Computed values

1. La3Pt4Zn4 in Immm: DFT-r2SCAN mean CLTE (100 K) 10.7 ×10⁻⁶ K⁻¹, mean CLTE (200 K) 12.6 ×10⁻⁶ K⁻¹, mean CLTE (300 K) 13.0 ×10⁻⁶ K⁻¹, mean CLTE (400 K) 13.2 ×10⁻⁶ K⁻¹, mean CLTE (500 K) 13.3 ×10⁻⁶ K⁻¹, mean CLTE (700 K) 13.3 ×10⁻⁶ K⁻¹
2. A15 Mo3Ge in Pm-3n: DFT-r2SCAN mean CLTE (1000 K) 7.0 ×10⁻⁶ K⁻¹, mean CLTE (1300 K) 7.1 ×10⁻⁶ K⁻¹
3. SnO2 in Pbcn: DFT-r2SCAN mean CLTE (1000 K) 5.8 ×10⁻⁶ K⁻¹, mean CLTE (1300 K) 5.9 ×10⁻⁶ K⁻¹
4. trigonal GeSb2Te4: r2SCAN+rVV10 mean CLTE (100 K) 18.8 ×10⁻⁶ K⁻¹, mean CLTE (200 K) 20.0 ×10⁻⁶ K⁻¹, mean CLTE (300 K) 21.0 ×10⁻⁶ K⁻¹, mean CLTE (400 K) 21.0 ×10⁻⁶ K⁻¹, mean CLTE (500 K) 21.0 ×10⁻⁶ K⁻¹, mean CLTE (700 K) 21.0 ×10⁻⁶ K⁻¹; vs experiment: GeSb2Te4 (alloy, 21-layer polytype, R-3m): linear thermal expansion coefficient = 16.7 10⁻⁶/K (295 K, synchrotron powder X-ray diffraction)
5. rock salt TiC: DFT-r2SCAN mean CLTE (1000 K) 8.1 ×10⁻⁶ K⁻¹, mean CLTE (1300 K) 8.2 ×10⁻⁶ K⁻¹
6. Ti5Ge3 in P63/mcm: DFT-r2SCAN mean CLTE (1000 K) 9.7 ×10⁻⁶ K⁻¹
7. β-Ge3N4 in P63/m: DFT-r2SCAN mean CLTE (1000 K) 3.7 ×10⁻⁶ K⁻¹, mean CLTE (1300 K) 3.8 ×10⁻⁶ K⁻¹
8. rutile GeO2: DFT-r2SCAN mean CLTE (1000 K) 7.7 ×10⁻⁶ K⁻¹, mean CLTE (1300 K) 7.9 ×10⁻⁶ K⁻¹
9. AlB2-type MgB2 in P6/mmm: DFT-r2SCAN mean CLTE (100 K) 2.2 ×10⁻⁶ K⁻¹, mean CLTE (200 K) 6.2 ×10⁻⁶ K⁻¹, mean CLTE (300 K) 8.8 ×10⁻⁶ K⁻¹, mean CLTE (400 K) 10.3 ×10⁻⁶ K⁻¹, mean CLTE (500 K) 11.1 ×10⁻⁶ K⁻¹, mean CLTE (700 K) 12.0 ×10⁻⁶ K⁻¹; vs experiment: linear thermal expansion coefficient = 8.1 10⁻⁶/K
10. alpha-FeSi2: DFT-r2SCAN mean CLTE (100 K) 5.1 ×10⁻⁶ K⁻¹, mean CLTE (200 K) 10.8 ×10⁻⁶ K⁻¹, mean CLTE (300 K) 12.8 ×10⁻⁶ K⁻¹, mean CLTE (400 K) 13.7 ×10⁻⁶ K⁻¹, mean CLTE (500 K) 14.2 ×10⁻⁶ K⁻¹, mean CLTE (700 K) 14.6 ×10⁻⁶ K⁻¹; vs experiment: FeSi2 (Cmce): linear thermal expansion coefficient = 6.7 10⁻⁶/K (298 K)
11. Zr5AgSb3 in P63/mcm: DFT-r2SCAN mean CLTE (1000 K) 10.4 ×10⁻⁶ K⁻¹, mean CLTE (1300 K) 10.5 ×10⁻⁶ K⁻¹